Calculated properties

## Zn₃Hg₃S₄Te₂ (space group P3m1)
B3PW91 results
calculated electronic band gap: 0.25 eV

## tetrataenite (NiFe)
LDA results
magnetic moment per atom: 1.51 Bohr magnetons per atom
expt.: NiFe (alloy, Fm-3m): saturation moment per atom 1.64 μB (magnetic induction)

## Mn₅Ni (space group Amm2), +3% strain applied along the [010] axis
r²SCAN results
average DOS within approximately ±0.2 eV of the Fermi level: 1.272 states/eV per atom
strain energy per atom: 7.770 meV/atom
uniaxial stress (tension positive): 7.503 GPa

## Bi₃GaO (space group Pm3̄m)
GGA-PBEsol results
V/N: 23.8 A^3/atom

## CoCu₃ (010) surface (space group C2/m), 3.7 Å thin film
GGA-PBEsol results
average DOS within approximately ±0.2 eV of the Fermi level: 0.760 states/eV per atom
spin polarization near EF: -57.38 %
largest single-site spin moment (m_max): 1.775 μB

## KYO₂ (space group R3̄m), conduction-band electrons
r²SCAN with spin–orbit coupling results
thermoelectric power at 900 K and a carrier density of 1e+18 cm⁻³: -694 uV/K
thermoelectric power at 900 K and a carrier density of 1e+19 cm⁻³: -496 uV/K
thermoelectric power at 900 K and a carrier density of 1e+20 cm⁻³: -301 uV/K
thermoelectric power at 900 K and a carrier density of 1e+21 cm⁻³: -127 uV/K

## ZrTiS₂Se₂ (space group Cm)
HISS results
calculated electronic band gap: 1.02 eV

## amorphous Si42N31H27 at 2.262 g/cm³
r²SCAN+rVV10 results
remark: a learned potential made the glass
Young's modulus E: 113.485 GPa
bond length averaged over all bonds: 1.881 angstrom
energy of formation from the elements: -0.534 eV atom⁻¹
pressure P: -0.465 GPa

## CuTaS₃ (space group Pnma)
r²SCAN+rVV10 results
magnetic moment per atom: 0.00 Bohr magnetons per atom

## NaH₄WNS₄ (space group I4̄)
HSE06+D3 results
wavenumber of the lowest-lying optical phonon at the Brillouin zone centre (negative if imaginary): -80.45 cm^-1

## Sr₃CrTi₂O₉ (space group C2/m)
r²SCAN+U results
conduction-band density-of-states effective mass: 2.0 m_0
conduction-band effective DOS at 300 K: 7.2e+19 cm⁻³
energy of the next same-spin conduction band above the lowest conduction band: 1.24 eV
effective mass of holes: 4.2 m_0
hole density-of-states effective mass: 5.6 m_0
Nv at 300 K: 3.3e+20 cm⁻³

## CdGa₄As₄Se (space group R3m)
r²SCAN results
vibrational free energy F_vib at T = 50 K: 30 meV/atom
vibrational free energy F_vib at T = 100 K: 26 meV/atom
vibrational free energy F_vib at T = 200 K: 6 meV/atom
vibrational free energy F_vib at T = 298 K: -25 meV/atom
vibrational free energy F_vib at T = 600 K: -163 meV/atom
vibrational free energy F_vib at T = 1000 K: -405 meV/atom

## Sn₄SiGe₅ (space group Cm), indium-for-tin substitution (InSn) (site 2 of 4), 1 of 12 replaced
HSE results
average DOS within approximately ±0.4 eV of the Fermi level: 0.099 states/eV per atom

## Sn₃Se₂S₂ (space group C2/m), calculated at 600 K
r²SCAN+rVV10 results
frequency ω at which the normalized cumulative κL of 100 nm grains reaches 50%: 41 cm^-1
frequency ω at which the normalized cumulative κL of 100 nm grains reaches 90%: 143 cm^-1

## Fe₃Al (space group Fm3̄m)
r²SCAN results
mass per unit volume: 6.70 g cm⁻³
energy relative to the most stable decomposition products: 46 meV/atom
E_coh: 4.54 eV atom⁻¹
DOS at EF: 1.13 per eV per atom
expt.: density 6.648 g/cm³ (X-ray)

## Eu(NO₃)(OH)₂ (space group P2₁)
r²SCAN+rVV10 results
Nv at 300 K: 2.3e+21 cm⁻³
separation of the two highest valence bands in the VBM spin channel: 0.00 eV